{"formula": "FeO6Pb2V", "sg": "Cm, No. 8", "xc": "r2SCAN+U", "net magnetic moment [μB per atom]": 0.00}
{"formula": "alpha-cristobalite BeF2", "sg": "P41212", "xc": "r2SCAN", "net magnetic moment [μB per atom]": 0.00}
{"formula": "LaNiO4Sc", "sg": "I4mm, No. 107", "case": "at 4 gigapascals", "xc": "PBE", "net magnetic moment [μB per atom]": 0.07}
{"formula": "Ba2NiOsO6", "sg": "P63mc", "xc": "r2SCAN", "net magnetic moment [μB per atom]": 0.40, "experiment": "Ba2NiOsO6 (P-3m1): saturation moment per atom = 0.071 μB (powder, 5 K, SQUID isothermal magnetization)"}
{"formula": "Ba3Br2MgS3", "sg": "P63/mcm, No. 193", "xc": "r2SCAN", "net magnetic moment [μB per atom]": 0.00}
{"formula": "BaIr", "sg": "Pm-3m, No. 221", "xc": "PBE", "net magnetic moment [μB per atom]": 0.00}
{"formula": "ilmenite-type ZnTiO3", "sg": "R-3", "xc": "r2SCAN+rVV10", "net magnetic moment [μB per atom]": 0.00}
{"formula": "BCIn2Ti4", "sg": "P-3m1, No. 164", "xc": "r2SCAN", "net magnetic moment [μB per atom]": 0.00}